DFT results

[HISS] SiO2 (silica) (No. 1): calculated VBM–CBM gap = 8.6 eV [observed: SiO2 (P3121): band gap 8.6 eV (XPS valence edge plus core-level electron energy loss onset)]
[r2SCAN+rVV10] Ca4As2O(001) on Ba3P14(010): ideal work of separation = 0.42 J/m², shortest nearest-neighbour distance across the interface = 2.31 Å, interface dipole = -1.25 eV